Computed values

According to rVV10, cubic scandia in Ia-3 has a formation energy of -3.77 eV atom⁻¹. As measured, it has a formation enthalpy of -1906.7 kJ/mol (298 K).

At the hybrid DFT (HSE06) level, IrSbTe in Pmn21 shows a computed band gap of 0.42 eV.

According to GW (G₀W₀@r²SCAN), the (010) surface plane of CdSe3Zn2 in Cc (6.1 Å film) has a computed minimum vertical band gap of 3.574 eV.

At the DFT (r2SCAN) level, AuMgPdZr in F-43m shows a real part of the dielectric constant at a wavelength of 633 nm of -2.5 and an absorptive part ε2 of the complex permittivity for 633 nm light of 9.5.

At the r²SCAN+rVV10 level, MgTe2Zn in Pmn21 shows a G-modulus of 17.3 GPa, a modulus of elasticity in tension of 45.9 GPa, a ν of 0.33, a volumetric mass density of 4.67 g/cm³, a bulk modulus of elasticity of 44.4 GPa and a universal anisotropy index (5G_V/GR + KV/KR − 6) of 0.19.

According to r²SCAN+rVV10, Si67H33 glass (at.%, mass density 2.074 g cm⁻³) (remark: a learned potential made the glass; this method failed its lab check; its conductivities tend to be low) has a κAF at 600 K of 0.602 W m-1 K-1.

At the DFT (r2SCAN) level, chalcopyrite copper gallium selenide shows a CBM effective mass of 0.09 mₑ.

According to DFT (r2SCAN), Sr3Ga3Al2 in Cmcm has a distance between the nearest gallium and aluminum atoms of 2.72 Å and a distance between the nearest strontium and gallium atoms of 3.23 Å.

According to hybrid DFT (HSE06), Au8In2Zn in Immm has a computed band gap of 0.00 eV.

According to DFT (r2SCAN), wolframite indium tantalate in P2/c (+1% biaxial strain in the (010) plane) has an a of 4.897 Å, a lattice parameter b of 5.752 Å, a c-axis length of 5.231 Å, a volumetric mass density of 8.111 g/cm³, a nearest-neighbor distance averaged over all atoms of 1.972 Å and a distance from indium to the closest atom in its first coordination shell of 2.140 Å. Measurements on InTaO4 (wolframite, P2/c) find a = 4.826, b = 5.775, c = 5.155 Å (powder XRD, on the paper's own axes).

At the DFT (r2SCAN) level, Co2LaSi in Cmcm shows a G-modulus of 46.9 GPa, a modulus of elasticity in tension of 122 GPa, a ν of 0.30, a volumetric mass density of 6.90 g/cm³, a bulk modulus of elasticity of 104 GPa and a universal anisotropy index (5G_V/GR + KV/KR − 6) of 0.35.

According to r²SCAN+rVV10, Bi5InLa2 in Cmmm has a stiffness matrix element C44 of 16.4 GPa, a stiffness matrix element C55 of 24.1 GPa and a stiffness matrix element C66 of 24.1 GPa.